Computed values

Calculations on F<sub>11</sub>H<sub>3</sub>O<sub>14</sub>Y<sub>14</sub> [R3, no. 146] (site: Y1) with an estimate of Ce³⁺'s light (PBEsol ΔSCF and a learned potential's force constants) yield an estimated Stokes shift for trivalent cerium of 0.20 eV and an estimated PL linewidth of each Ce(III) doublet component at T = 300 K of 231 meV.
Calculations on Sr3Si2O7 [P21/c] with an estimate of Ce³⁺'s light (r2SCAN+U ΔSCF and a learned potential's force constants) yield an estimated Stokes shift for trivalent cerium of 0.52 eV and an estimated PL linewidth of each Ce(III) doublet component at T = 300 K of 289 meV.
With an estimate of Ce³⁺'s light (r2SCAN+U ΔSCF and a learned potential's force constants), we obtain for Ca<sub>2</sub>N<sub>3</sub>P [Cmce, no. 64] an estimated Stokes shift for trivalent cerium of 0.31 eV and an estimated PL linewidth of each Ce(III) doublet component at T = 300 K of 232 meV.
With an estimate of Ce³⁺'s light (r2SCAN+U ΔSCF and a learned potential's force constants), we obtain for CaSc2O4 [Pnma] an estimated Stokes shift for trivalent cerium of 0.41 eV and an estimated PL linewidth of each Ce(III) doublet component at T = 300 K of 261 meV.